{"formula": "NaErO2", "sg": "C2/c", "xc": "DFT-r2SCAN", "volume [Å³/atom]": 13, "lab value": "volume = 13.46 Å³/atom (diffraction)"}
{"formula": "Cd2Zn2SeTe3", "sg": "P-4m2", "xc": "evGW0@PBEsol", "photon energy at which the absorption coefficient reaches 10 μm⁻¹ [eV]": 2.698, "reflectance at 589 nm [%]": 24.72, "optical constant n at 589 nm": 2.955, "imaginary part of the refractive index at 589 nm": 0.240, "optical constant n at 193 nm": 1.831, "imaginary part of the refractive index at 193 nm": 2.162}
{"formula": "NaSr3RuO6", "sg": "R-3c", "xc": "DFT-r2SCAN", "average frequency weighted by the Na partial VDOS [cm⁻¹]": 234, "average frequency weighted by the Sr partial VDOS [cm⁻¹]": 144, "average frequency weighted by the Ru partial VDOS [cm⁻¹]": 263, "average frequency weighted by the O partial VDOS [cm⁻¹]": 385}
{"formula": "Y6Ge2BiSe3", "sg": "C2/m", "xc": "r2SCAN+rVV10", "unscreened plasma frequency [eV]": 3.02, "rms Fermi velocity ⟨v_F²⟩^(1/2) [×10⁵ m/s]": 6.93, "ρ0λ product [×10⁻¹⁶ Ω m²]": 38.4, "plasma frequency along the direction where it is lowest [eV]": 2.60, "ħω_p (max) [eV]": 3.37, "resistivity–mean free path product along the best axis [×10⁻¹⁶ Ω m²]": 32.3}
{"formula": "RuRh2IrGa4", "sg": "R-3m", "xc": "DFT-r2SCAN", "stiffness matrix element C11 [GPa]": 354, "stiffness matrix element C12 [GPa]": 160, "stiffness matrix element C13 [GPa]": 164, "stiffness matrix element C33 [GPa]": 349, "stiffness matrix element C44 [GPa]": 101, "stiffness matrix element C14 [GPa]": 5.4}
{"formula": "ZrCu2Al2", "sg": "P4/nmm", "xc": "DFT-r2SCAN", "reflectance dip wavelength [nm]": 500, "reflectivity at the dip [%]": 44}
{"formula": "amorphous Sb17Te83", "xc": "r2SCAN+rVV10", "remark": "a learned potential made the glass", "density d [g/cm³]": 5.82}
{"formula": "Tl2RhBr6", "sg": "Fm-3m", "xc": "r2SCAN+rVV10", "net spin moment [Bohr magnetons per atom]": 0.1}
{"formula": "MgZnGa2", "sg": "P4/mmm", "xc": "DFT-r2SCAN", "volume [Å³/atom]": 17}
{"formula": "V6FeSi", "sg": "Pm-3", "xc": "DFT-r2SCAN", "per-atom electron population of the occupied V(3d) states": 4.0, "band center ε_3d − EF of occupied V states [eV]": -1.80, "per-atom electron population of the occupied Fe(3d) states": 6.8, "band center ε_3d − EF of occupied Fe states [eV]": -2.29, "per-atom electron population of the occupied Si(3p) states": 3.2, "band center ε_3p − EF of occupied Si states [eV]": -3.90}
{"formula": "Eu2MgVO6", "sg": "C2/m", "xc": "DFT-r2SCAN", "unscreened plasma frequency [eV]": 0.65, "rms Fermi velocity ⟨v_F²⟩^(1/2) [×10⁵ m/s]": 0.39, "ρ0λ product [×10⁻¹⁶ Ω m²]": 47.3, "plasma frequency along the direction where it is lowest [eV]": 0.49, "ħω_p (max) [eV]": 0.84, "resistivity–mean free path product along the best axis [×10⁻¹⁶ Ω m²]": 30.8}
{"formula": "TmHg", "sg": "Pm-3m", "xc": "DFT-r2SCAN", "D(EF) with spin-orbit interaction [per eV per atom]": 0.58}
{"formula": "Ba2Mg3F10", "sg": "C2/m", "case": "self-trapped hole", "xc": "DFT-r2SCAN", "polaron stabilization energy [eV]": 1.97, "energy level above the valence band maximum [eV]": 4.89, "distortion energy E_dist [eV]": 2.92}
{"formula": "SmVO4", "sg": "I41/amd", "xc": "DFT-r2SCAN", "phonon free energy Fph(50 K) [meV atom⁻¹]": 71, "phonon free energy Fph(100 K) [meV atom⁻¹]": 69, "phonon free energy Fph(200 K) [meV atom⁻¹]": 59, "phonon free energy Fph(298 K) [meV atom⁻¹]": 42, "phonon free energy Fph(600 K) [meV atom⁻¹]": -46, "phonon free energy Fph(1000 K) [meV atom⁻¹]": -218}
{"formula": "ErHPo", "sg": "P-6m2", "xc": "DFT-HSE06", "remark": "4f levels left out", "calculated smallest direct band-gap energy Eg,dir [eV]": 2.20}
{"formula": "Al2GeO4F2", "sg": "Pnma", "case": "free holes", "xc": "r2SCAN+SOC", "Seebeck coefficient S at T = 600 K and doping concentration 1e+18 cm⁻³ [μV/K]": 717, "Seebeck coefficient S at T = 600 K and doping concentration 1e+19 cm⁻³ [μV/K]": 518, "Seebeck coefficient S at T = 600 K and doping concentration 1e+20 cm⁻³ [μV/K]": 322, "Seebeck coefficient S at T = 600 K and doping concentration 1e+21 cm⁻³ [μV/K]": 142}
{"formula": "GaGeTe", "sg": "R-3m", "case": "at 600 K", "xc": "r2SCAN+rVV10", "κ-weighted median phonon group velocity for transport along the least conductive direction [km s⁻¹]": 1.0, "τ_median of heat carriers along the axis of smallest κ [ps]": 60}
{"formula": "Ba2CeThP4", "sg": "P2/m", "xc": "r2SCAN+rVV10", "distance to the convex hull [meV atom⁻¹]": 20, "cohesive energy of the solid [eV atom⁻¹]": 5.18, "ρ_calc [g/cm³]": 5.47, "SOC-corrected formation energy [eV atom⁻¹]": -1.520}
{"formula": "ordered Zr0.5Ti0.5O2", "sg": "C2/m", "case": "(001)-oriented surface, 7.2 Å thin film", "xc": "SevenNet-l3i5+D3(BJ) (machine-learned potential)", "specific surface energy [J/m2]": 1.5}
{"formula": "K2AuI", "sg": "P21/m", "xc": "DFT-HSE06", "calculated smallest direct band-gap energy Eg,dir [eV]": 1.71, "calculated Eg^SOC [eV]": 1.42, "calculated minimum direct band gap with spin-orbit coupling [eV]": 1.71}
{"formula": "CsLiPuTe3", "sg": "Cmcm", "xc": "r2SCAN+rVV10", "spacing between the uppermost valence band and the next one of like spin [eV]": 0.00}
{"formula": "HP-clinoenstatite MgSiO3", "case": "Co_Mg center, reduced coordinates (0, 0.1, 0.25), position 4e", "xc": "r2SCAN with HSE06 band edges", "Ec − ε(+2/+1) [eV]": 6.59, "ε(+1/0) − Ev [eV]": 2.05, "Ec − ε(+1/0) [eV]": 4.59, "ε(0/-1) − Ev [eV]": 5.59, "Ec − ε(0/-1) [eV]": 1.05}
{"formula": "MgScZr3N5", "sg": "Cmmm", "xc": "DFT-r2SCAN", "E_f [eV atom⁻¹]": -1.9}
{"formula": "Ca2Si5N8", "sg": "Cc", "case": "free holes", "xc": "r2SCAN+SOC", "(PF/τ)_max (300 K) [×10¹⁰ W/(m K² s)]": 10, "(PF/τ)_max (600 K) [×10¹⁰ W/(m K² s)]": 14, "(PF/τ)_max (900 K) [×10¹⁰ W/(m K² s)]": 16}
{"formula": "Hf2ZrAu6", "sg": "C2/m", "xc": "DFT-r2SCAN", "Fermi-level density of states [per eV per atom]": 0.52}
{"formula": "Cs2BaCa2Se4", "sg": "C2/m", "xc": "DFT-r2SCAN", "largest normal-mode wavenumber at the simulation cell's Brillouin-zone center [cm⁻¹]": 261.8}
{"formula": "LuNi5", "sg": "P6/mmm", "xc": "DFT (LDA)", "remark": "doubtful", "volume [Å³/atom]": 12, "lab value": "volume = 13.39 Å³/atom (diffraction)"}
{"formula": "Pd2HfGa", "sg": "Fm-3m", "xc": "DFT-r2SCAN", "atomisation energy per atom [eV atom⁻¹]": 5.09}
{"formula": "LuVN2", "sg": "P63/mmc", "case": "constrained to the LuNbN2 lattice", "xc": "PET-OMAD-S (machine-learned potential)", "C44 [GPa]": 100.7, "polycrystalline Poisson's ratio ν (Hill average)": 0.179, "longitudinal wave speed cL in a polycrystal [km s⁻¹]": 5.942, "aggregate shear-wave velocity VS [km s⁻¹]": 3.714, "Debye characteristic temperature from elastic data [K]": 543.0}
{"formula": "ScZrRuAg", "sg": "P4mm", "xc": "DFT-PBEsol", "density of states N(E) averaged over approximately EF ± 0.2 eV [states/eV per atom]": 0.848, "average Fermi velocity [10⁵ m/s]": 3.397, "Voigt–Reuss–Hill shear modulus [GPa]": 39.53, "Young's modulus (Voigt–Reuss–Hill average) [GPa]": 107.1, "C11 [GPa]": 206.7, "C12 [GPa]": 75.84}
{"formula": "A15 V3Si", "sg": "Pm-3n", "xc": "BLYP", "compression modulus [GPa]": 177, "lab value": "bulk modulus = 176 GPa (300 K)"}
{"formula": "Pd2TlP2", "sg": "I4/mmm", "xc": "DFT-r2SCAN", "net spin moment [Bohr magnetons per atom]": 0.0}